First-principles data

| formula | space group | system | method | remark | result | measured |
|---|---|---|---|---|---|---|
| BaAgW2O8 | P-1 | - | DFT-r2SCAN | - | elastic constant C24 20.3 GPa; elastic constant C25 -19.5 GPa; elastic constant C26 8.2 GPa; elastic constant C34 10.6 GPa; elastic constant C35 10.6 GPa; elastic constant C36 6.9 GPa | - |
| Li2Sr4Cd3P6 | Cmcm | - | DFT-HSE06 | - | calculated minimum direct energy gap 1.39 eV; calculated E_gap with SO coupling 1.33 eV | - |
| NbNiAs | Pnma | - | DFT-PBEsol | - | cell volume per atom 14 Å³/atom | - |
| Hf4ZnIn2 | Cmmm | - | DFT-r2SCAN | - | elastic constant C44 62.5 GPa; elastic constant C55 22.9 GPa; elastic constant C66 -0.2 GPa | - |
| La2Zn3 | Cmcm | - | DFT-r2SCAN | - | bulk modulus B0 44 GPa | - |
| cubic antiperovskite Sr3SbN | - | temperature: 300 | Boltzmann equation in the hybrid HSE06 | - | HSE06-BTE ⟨κl⟩ at room temperature 2.77 W/(m·K); lattice contribution to the thermal conductivity at room temperature, minimized over direction (Boltzmann equation, HSE06 hybrid functional) 2.77 W/(m·K); κL,max/κL,min at room temperature (HSE06, BTE) 1.00; avg. phonon linewidth/frequency (300 K, BTE, HSE06) 3.69 % | - |
| RbNaThSe3 | P2_1/m | - | r2SCAN+rVV10 | - | dNN(Th–Se) 2.77 angstrom; dNN(Na–Se) 2.93 angstrom; dNN(Rb–Se) 3.30 angstrom | - |
| UWSi | Pnma | - | DFT-r2SCAN | - | maximum magnetic moment on an individual atom 1.38 μ_B; spontaneous magnetization 0.36 T; magnitude of the spin polarisation P at the Fermi energy 8 %; magnetic energy difference ΔE = E_other − EFM (lowest-energy other order) 8 meV per magnetic atom | - |
| Fe10OF19 | Amm2 | - | DFT-HSE06 | - | maximum absolute site-projected moment within Fe spheres 3.89 μ_B; maximum absolute site-projected moment within O spheres 0.13 μ_B | - |
| ZrN(100) (Fm-3m)/HfSiO4(110) (I4_1/amd) interface | - | - | r2SCAN+rVV10 | this method failed a lab check: work of separation | work of separation per unit area 1.12 J/m2 | - |
| MgCd2O3 | Cmc2_1 | - | derived from AMSET without the carriers' screening of phonons (r2SCAN's bands fitted to HSE06's, with spin-orbit coupling), and from the phonons' Boltzmann equation (r2SCAN) | - | peak n-type ZT at 600 K with the lattice thermal conductivity scaled from 300 K 0.0362 | - |
| GeTe(100) (Fm-3m)/PtP2(100) (Pa-3) interface | - | - | r2SCAN+rVV10 | - | work of separation per unit area 1.67 J/m2; shortest distance across the interface 2.42 angstrom; interfacial dipole -1.02 eV | - |
| Mg3ZnAl12 | P4/mmm | - | DFT-r2SCAN | - | Drude plasma frequency 8.77 eV; RMS Fermi velocity 11.9 ×10⁵ m/s; product of resistivity and mean free path 8.02 ×10⁻¹⁶ Ω m²; min. plasma freq. 8.13 eV; plasma frequency along the direction where it is highest 9.08 eV; ρ × λ (best axis) 7.53 ×10⁻¹⁶ Ω m² | - |
| CsKGa2Br8 | R-3 | - | r2SCAN+rVV10 | - | EFG Vzz (Cs) -3.14 ×10²¹ V/m²; Cs-site field-gradient asymmetry parameter 0.00; absolute value of the nuclear quadrupole coupling constant of cesium 0.260 MHz; highest-frequency Cs NQR line 0.056 MHz; EFG Vzz (K) -0.104 ×10²¹ V/m²; K-site field-gradient asymmetry parameter 0.00 | - |
| Pd8Au2Se | Imm2 | - | DFT-r2SCAN | - | cell volume per atom 16 Å³/atom | - |
| IrMoO5 | Amm2 | at 8 GPa | DFT-PBEsol | - | cell volume per atom 12 Å³/atom | - |
| CdO | P3m1 | - | PET-MAD-S 1.6 (machine-learned potential) | without LO-TO splitting | maximum zone-center phonon frequency (no LO-TO splitting) 461 cm^-1 | CdO (rocksalt, Fm-3m): highest zone-centre phonon = 262 cm⁻¹ (infrared measurements) |
| α-quartz SiO2 | P3_221 | Li interstitial paired with Mg incorporated on the Si sublattice | DFT-HSE06 | another spin is within 0.1 eV | total magnetic moment in charge state +1 2 μ_B | - |
| Cu2HfSSe2 | C2/m | (001) facet, film 13.3 angstroms in thickness | DFT-PBEsol | - | CBM depth below vacuum 4.0 eV | - |
| ScCu4P2 | P4_2/mnm | - | DFT (LDA) | - | net magnetic moment μ 0.0 Bohr magnetons per atom | - |
| C6H7BrO3 | P212121 | F on O's site, site 4a at 0.18 0.53 0.74, in equilibrium with the phases into which the crystal would decompose | r2SCAN+rVV10 with HSE06 band edges | Its formation energy is below zero at every Fermi level, so either the crystal takes up this defect in bulk, or a competing phase that would limit it isn't listed | formation energy with the Fermi level at midgap -0.32 eV | - |
| CsTeSe3 | P2_1/c | S incorporated on the Se sublattice, 4e site (0.12, 0.6, 0.47) | r2SCAN+rVV10 with HSE06 band edges | further charges may be stable | E(0/2-) - E_VBM 0.89 eV; E_CBM - E(0/2-) 0.41 eV | - |
| nadorite (PbSbO2Cl) | - | at 300 kelvin | DFT-r2SCAN | - | 50% thermal conductivity accumulation frequency at 100 nm grain size 58 cm^-1; 90% thermal conductivity accumulation frequency at 100 nm grain size 366 cm^-1 | - |
| LiLuF4 | I41/a | - | r2SCAN+D4 | - | E_f -4.0 eV/atom | - |
| Sc4MgHf2 | R-3m | - | DFT-r2SCAN | - | modulus of elasticity in shear 41.4 GPa; elastic modulus (E) 103 GPa; Poisson coefficient 0.24; density 5.59 g/cm³; hydrostatic bulk modulus 65.2 GPa; universal elastic anisotropy index 0.18 | - |
| C10H8O6Zn | C2/c | - | DFT-HSE06 | - | optical permittivity ε_opt 2.73; index of refraction (n) 1.65; n_max − n_min 0.247; sub-bandgap reflectance 0.060; electronic dipole polarizability 21.9 Å³ per formula unit | - |
| Cu2CdGeSe2S2 | Fmm2 | Se vacancy, growth conditions giving the lowest defect formation energy | r2SCAN with HSE06 band edges | further charges may be stable | formation energy with the Fermi level at midgap 1.31 eV | - |
| V2MnIr2Ru | I4mm | - | DFT-PBEsol | - | density 13.21 g/cm³; average nearest-neighbor distance 2.560 angstrom; a 4.323 angstrom; c-axis length 17.28 angstrom; average nearest-neighbor distance around Ru (CN = 14) 2.773 angstrom; average nearest-neighbor distance around Ir (CN = 14) 2.768 angstrom | - |
| CsKCdCl4 | P2_1/m | - | r2SCAN+rVV10 | - | absolute value of the nuclear quadrupole coupling constant of potassium 1.52 MHz; highest-frequency K NQR line 0.817 MHz; EFG Vzz (Cd) 3.23 ×10²¹ V/m²; Cd-site field-gradient asymmetry parameter 0.62 | - |
| Ag18RuN6Se5O18 | P3 | - | DFT-r2SCAN | - | E_f -0.1 eV/atom | - |
| Sr3AlAs3 | Cmce | Mg on Al's site | DFT-HSE06 | further charges may be stable | E(0/-) - E_VBM 0.10 eV; E_CBM - E(0/-) 1.49 eV | - |
| Nd5Sb4Te | I4/m | - | r2SCAN+rVV10 | - | density 6.88 g/cm³; formation energy with respect to competing phases 1 meV atom⁻¹; Fermi-level density of states 0.22 per eV per atom | - |